First-principles data

Within r2SCAN+rVV10, PuICl6 (space group C2/m, No. 12) is found to have a V/N of 35.8 Å^3/atom. Within HISS, Ti3Cu4 (space group I4/mmm) (-0.5% uniaxial strain along [001]) is found to have a V/N of 13.8 Å^3/atom. Experiment gives unstrained Ti3Cu4 (I4/mmm) a volume of 13.86 Å³/atom (diffraction). CaPd2AsP3 (space group Imm2, No. 44) was studied in DFT (r2SCAN), where its V/N equals 19.8 Å^3/atom. A random solid solution of AgAl0.5Sc0.5O2 (space group R-3m, No. 166) was studied in DFT (r2SCAN), where its V/N equals 12.3 Å^3/atom. L21 Ni2TaGa was studied in DFT (r2SCAN), where its V/N equals 13.0 Å^3/atom. In the lab, it shows a volume of 13.05 Å³/atom (diffraction). BaLa2Co3O9 (space group P-1, No. 2) was studied in r2SCAN+U, where its V/N equals 12.0 Å^3/atom. Au4PCl (space group P3, No. 143) was studied in r2SCAN+rVV10, where its V/N equals 20.5 Å^3/atom. Within r2SCAN0, inverse spinel CuFe2O4 (space group Imma, No. 74) is found to have a V/N of 10.4 Å^3/atom. SrHfSi2O7 (space group P2_1/c, No. 14) was studied in DFT (r2SCAN), where its V/N equals 13.2 Å^3/atom. HfZrC (space group R-3m) was studied in DFT (r2SCAN), where its V/N equals 16.4 Å^3/atom. Ti2Co2IrPtZn2 (space group P-4m2) was studied in DFT (r2SCAN), where its V/N equals 13.5 Å^3/atom. Within DFT (r2SCAN), Ti4Cr2Ge5 (space group Ibam, No. 72) is found to have a V/N of 15.1 Å^3/atom.